Calculations on AgSH (P213) with r2SCAN yield a cell volume per atom of 21 Å³/atom.

Calculations on Hf2Au (I4/mmm) with r2SCAN yield an average DOS within approximately ±0.2 eV of the Fermi level of 0.308 states/eV per atom, a ⟨vF⟩ of 5.520 10⁵ m/s, a direction-averaged Drude plasma frequency of 3.817 eV, an unscreened plasma energy in the basal plane of 4.079 eV, an unscreened plasma frequency along c of 3.229 eV and a ⟨ρλ⟩ (orientational average) of 22.02 10⁻¹⁶ Ω m².

Calculations on ThBiBaCsO6 (F-43m, no. 216) with r2SCAN yield an E_f of -2.5 eV/atom.

Calculations on AlBAs2 (P3m1) with PBEsol yield a minimum optical phonon frequency ω_min at the Γ point (imaginary modes negative) of 77.74 cm^-1, a direction-averaged lattice contribution to the thermal conductivity at 300 K of 46.32 W/(m K), a lattice thermal conductivity κ⊥ (normal to c) at 300 K of 52.62 W/(m K) and a lattice thermal conductivity (κxx + κyy + κzz)/3 at 300 K with one isotope per element of 46.76 W/(m K).

Measurements on ZnS (wurtzite 2H, P63mc) at ambient pressure find a density of 4.09 g/cm³ (X-ray density). Measurements on ZnS (wurtzite, P63mc) at ambient pressure find a = 3.82, c = 6.26 Å (300 K). Calculations on 2H-ZnS (at 8 GPa) with PBEsol yield a lattice constant a of 3.672 Å, a length of lattice vector c of 6.050 Å, a mass density of 4.580 g/cm^3, a mean nearest-neighbour distance of 2.255 Å, a minimum first-shell distance around S of 2.255 Å and a maximum first-shell S–neighbour separation r_max of 2.256 Å.

With r2SCAN, we obtain for Sn4BaP5 (R-3m, no. 166) a mass density of 5.47 g/cm^3, a signed distance to the hull of all other phases (positive above) of 131 meV atom⁻¹, an E_coh of 3.43 eV/atom and a density of states at the Fermi level of 0.24 per eV per atom.

Calculations on Cd2SrSb2 (P-3m1, no. 164) with PBEsol yield a bulk modulus B of 42 GPa.

With r2SCAN, we obtain for ScAlSi2O7 (C2) a computed bandgap of 5.2 eV.

With PBE, we obtain for δ-HAlO2 (Pmn21, no. 31) ((001) biaxial strain, ε∥ = +3%, ε⊥ = 0) an electron band mass of 0.37 m0.

Calculations on Co3NiAl4 (Im-3m) with PET-OMat-S (machine-learned potential) yield an energy relative to the composition-weighted average of NiAl and CoAl in their Pm-3m forms of 11.24 meV atom⁻¹.

Calculations on P4N4Br12 (P-1, no. 2) with r2SCAN+D4 yield a magnetization M of 0.0 μ_B/atom.

With r2SCAN, we obtain for ordered Sr0.5Ca1.5N3 (C2/m, no. 12) a mass density of 3.09 g/cm^3, a signed distance to the hull of all other phases (positive above) of 43 meV atom⁻¹, an E_coh of 4.35 eV/atom and a density of states at the Fermi level of 0.38 per eV per atom.

With PBEsol, we obtain for Cu2Sc (I4/mmm, no. 139) a (ρλ)_ab of 12.50 10⁻¹⁶ Ω m² and a ρλ along the c-axis of 15.25 10⁻¹⁶ Ω m².

In experiments on ZrN (Fm-3m) at ambient pressure, the volume is 11.99 Å³/atom (diffraction). Calculations on rock-salt ZrN (at 10 GPa) with LDA yield a cell volume per atom of 11 Å³/atom.

Calculations on Pt3BaB2 (P6/mmm, no. 191) with r2SCAN yield a cell volume per atom of 15 Å³/atom.

Calculations on ZnO (F-43m, no. 216) (-1.2% (001) biaxial strain) with PBE+D3 yield a total energy per atom referenced to zero strain of 1.356 meV atom⁻¹ and a mean in-plane normal stress in the tension-positive convention of -1.415 GPa.

With HSEsol, we obtain for Ge2Sb2Se2Te2S (Cm, no. 8) (remark: doubtful: it includes the strain energy of another functional's geometry) an energy relative to the composition-weighted average of Ge2Sb2Se2Te3 and Ge2Sb2Se2S3 in their Cm forms of 32.86 meV atom⁻¹.

With r2SCAN, we obtain for Pt7Ir2B (R3m, no. 160) a magnetization M of 0.0 μ_B/atom.

With r2SCAN, we obtain for PbAlF5 (P21/m) a mass density of 6.04 g/cm^3, a signed distance to the hull of all other phases (positive above) of 31 meV atom⁻¹ and an E_coh of 4.84 eV/atom.

With the Bethe-Salpeter equation (on r2SCAN's bands), we obtain for Li2B4O7 (I41cd, no. 110) (gap: G0W0) a lowest singlet exciton binding energy from the Bethe–Salpeter equation of 1.274 eV, an energy separation from S1 to the first bright excitonic state of 79 meV, an energy spacing from the lowest singlet exciton (S1) to the first nondark one of 0.000 meV, a total oscillator strength per unit volume of the lowest-energy bright exciton of 0.84 per nm³, a first bright exciton's oscillator strength in its most strongly absorbed polarisation of 1.3 per nm³ and a singlet–triplet energy gap ΔEST of 501.6 meV.

With HSEsol, we obtain for In4SnTeBr4 (I4/m) a computed direct band gap of 1.29 eV, a mass density of 5.13 g/cm^3 and a signed distance to the hull of all other phases (positive above) of 83 meV atom⁻¹.

Experiment gives CdV2O4 (Fd-3m) a density of 5500 kg/m³. With PBE, we obtain for CdV2O4 (I41/amd) a mass density of 5.59 g/cm^3, a signed distance to the hull of all other phases (positive above) of 131 meV atom⁻¹ and an E_coh of 5.32 eV/atom.

Calculations on Re2PaBC (Cmcm, no. 63) with the learned potential PET-MAD, at its own relaxed structure and not DFT's yield a V0 (MLIP-relaxed structure) of 13.90 Å³/atom, a formation energy ΔEf with structures relaxed and evaluated by a machine-learned interatomic potential of -0.407 eV/atom and an energy relative to competing phases from a machine-learning potential at its own optimized geometries of 142 meV atom⁻¹.

Calculations on HP3-SiS2 (-1.5% (001) biaxial strain) with GW (G0W0@PBE) yield a computed bandgap of 4.2 eV.

With r2SCAN, we obtain for Fe2Cs13O5 (P321, no. 150) a largest atomic magnetic moment of 3.47 μB, a μ_0M_s of 0.00 T, a Fermi-level spin polarization magnitude of 0.0 % and an energy change from FM to the most stable non-FM ordering of -312 meV per magnetic atom.

With PBEsol, we obtain for Ga2ScYN4 (P4mm, no. 99) (remark: doubtful) a hole effective mass mh* harmonically averaged over directions of 0.387 m0.

Calculations on Ti2MoN3 (I4/mmm, no. 139) (in the unit cell of ZrTi2N3) with PBE yield an average DOS within approximately ±0.2 eV of the Fermi level of 0.561 states/eV per atom.

With DD-r2SCANH with spin-orbit coupling, we obtain for NaLu2TaO4F4 (I-4) a computed bandgap of 8.9 eV.

Calculations on PdBaGe3 (I4mm, no. 107) with r2SCAN yield an average 700–1350 nm optical absorption per particle volume for a small spherical nanoparticle in water of 6.4 μm² per μm³ and an average 400–700 nm optical absorption per particle volume for a small spherical nanoparticle in water of 14.6 μm² per μm³.

Calculations on cubic PbF2 with PBE yield a minimum optical phonon frequency ω_min at the Γ point (imaginary modes negative) of 94.41 cm^-1.

With PBE, we obtain for VNi (P4/mmm) a mass density of 7.65 g/cm^3, a signed distance to the hull of all other phases (positive above) of 22 meV atom⁻¹, an E_coh of 5.26 eV/atom and a density of states at the Fermi level of 0.97 per eV per atom.

With PBE0@PBE, we obtain for the (100) cristobalite-type BAsO4 surface (6.9 Å thick layer) a computed bandgap of 6.3 eV.